First-principles data

orthorhombic CoNiB2 (Amm2, #38), pressurized to 4 GPa by PET-OMat-S (machine-learned potential) → volume 7.8 Å³/atom
tetragonal CaHfPt2Al (I-4m2, #119) by PET-OMAD-S (machine-learned potential) → volume 20.3 Å³/atom
cubic Rb2SiF6 (Fm-3m, #225) by PBEsol → volume 16.5 Å³/atom
alpha-SrSiO3 (C2/c), -0.5% biaxial strain in the (010) plane by r²SCAN → volume 14.9 Å³/atom [measured: unstrained SrSiO3 (C2/c): volume = 14.87 Å³/atom (293 K, diffraction)]
Ti2GaN (P63/mmc) by r²SCAN+D3 → volume 12.7 Å³/atom
monoclinic Na4ScNp3N8 (C2/m, #12) by r²SCAN → volume 14.0 Å³/atom
tetragonal ZrTi2NbN4 (P4/mmm, #123) by PBEsol → volume 10.3 Å³/atom
cubic Cu6CrO8Br (Fm-3m, #225) by r²SCAN+U → volume 11.4 Å³/atom